Simulation summary

We ran HSE06 on the (010) facet of orthorhombic C₂HfSi (Pmc2₁, orthorhombic) (6.2 Å thick film) and found that its surface formation energy is 2.15 J m⁻².

We ran vdW-DF3-opt2 on YTaN2O (Pmc21) and found that its hole eff. mass (directional harmonic avg.) is 0.670 m0.

When monoclinic CaCuGe₂O₆ (P2₁/c, monoclinic) is calculated with r2SCAN+U, the maximum spin moment within an atomic sphere is 0.72 Bohr magnetons and the energy of the lowest competing magnetic order relative to the lowest altermagnetic order is -3.9 meV per magnetic atom.

We ran r2SCAN on tetragonal Al₂Rh₄ScZn (P4/mmm, tetragonal) and found that its Al 3p electron count per atom (filled states) is 2.2 and its normalized first moment of the occupied Al 3p projected density of states about E_F is -3.65 eV.

We ran rMS-RPBEl on t-O₂Zr and found that its V/N is 11.6 Å³/atom. Experiment gives it a volume of 11.16 Å³/atom (diffraction).

We ran r2SCAN on orthorhombic NiPd₃Sn₂ (Ibam, orthorhombic) and found that its D(E_F) is 0.21 per eV per atom.

When B19 MoRh (Pmma) (+1.2% uniaxial strain along [010]) is calculated with PET-OMAD-S (machine-learned potential), the V/N is 14.3 Å³/atom.

We ran r2SCAN on BaLa2Zn (P4/mmm) and found that its modulus of the lanthanum nuclear quadrupole coupling e²Qq/h is 44.8 MHz and its highest NQR transition frequency for La is 9.60 MHz.